Simulation summary

NiMn$_8$Cl$_{18}$ [P-3m1] was studied in r2SCAN+U, where its net magnetic moment equals 1.41 μB/atom.
Within DFT (r2SCAN), AgScO [P4/nmm] is found to have a density of 5.94 g/cm³, a cohesive energy of 5.35 eV/atom and a states at Fermi level of 0.197 per eV per atom.
Li$_2$CrVO$_4$ [C2/m] was studied in r2SCAN+U (remark: the magnetic order is undecided), where its largest atomic moment equals 2.40 μB, its magnetisation equals 0.16 T and its lead of parallel spins over the best other order equals -53 meV per magnetic atom.
Within r2SCAN+rVV10, arsenopyrite-type FeAsTe is found to have a density of 8.04 g/cm³, an energy above competing phases of 114 meV/atom, a cohesive energy of 3.54 eV/atom and a states at Fermi level of 0.03 per eV per atom. As measured, it has a density of 7.98 g/cm³ (arsenopyrite type, 298 K, X-ray density).
Within PBE+D3, In2PAs [P-4m2] (on the lattice of In2PSb) is found to have a calculated band gap of 0.00 eV.
Within DFT (r2SCAN), LuAuSn [P6$_3$mc] is found to have a density of 11.54 g/cm³, an energy above competing phases of 56 meV/atom, a cohesive energy of 4.50 eV/atom and a states at Fermi level of 0.08 per eV per atom.
Within hybrid DFT (HSE06), HT-copper cyanide is found to have a calculated band gap of 3.83 eV.
Within r2SCAN+rVV10, CsSb2I7 [Fmm2] is found to have a mean electron effective mass of 0.24 m_e.
thallous formate [Cmcm] was studied in DFT (r2SCAN), where its electronic permittivity equals 3.33, its lowest optical vibration at Γ equals -50 cm⁻¹ and its highest vibration at Γ, with the longitudinal shift equals 2901 cm⁻¹.
Eu$_3$MgSi$_2$O$_8$ [P2$_1$/c] was studied in DFT (r2SCAN), where its density equals 5.48 g/cm³, its energy above competing phases equals 49 meV/atom, its cohesive energy equals 6.03 eV/atom and its states at Fermi level equals 0.13 per eV per atom.
Na$_2$LiInAs$_2$ [Ibam] was studied in r2SCAN+rVV10, where its density equals 3.91 g/cm³, its energy above competing phases equals -16 meV/atom and its cohesive energy equals 2.74 eV/atom.
Within DFT (r2SCAN), palladium diantimonide [Pa-3] is found to have a volume of 23.1 Å³/atom. Experiment gives PdSb2 (Pa-3) a volume of 22.51 Å³/atom (diffraction).
rhombohedral CeFe2Rh13 [R-3m, no. 166] was studied in DFT (r2SCAN), where its calculated band gap equals 0.00 eV.
Within MACE-MPA-0 (machine-learned potential), the (010) surface of TaW2Mo3 [Cmm2] (4.5 Å film) is found to have a surface energy of 2.75 J/m2.
cubic CsSrCl3 [Pm-3m] was studied in r2SCAN+rVV10, where its density equals 3.05 g/cm³, its energy above competing phases equals 36 meV/atom and its cohesive energy equals 4.01 eV/atom.
ordered Cs$_{0.75}$Rb$_{0.25}$H [Pm-3m] was studied in DFT (r2SCAN), where its hole mass (harmonic mean over directions) equals 0.693 m_e, its highest zone-centre vibration of the computed cell equals 524.3 cm⁻¹ and its energy of mixing from CsH and RbH in the Fm-3m structure equals 8.99 meV/atom.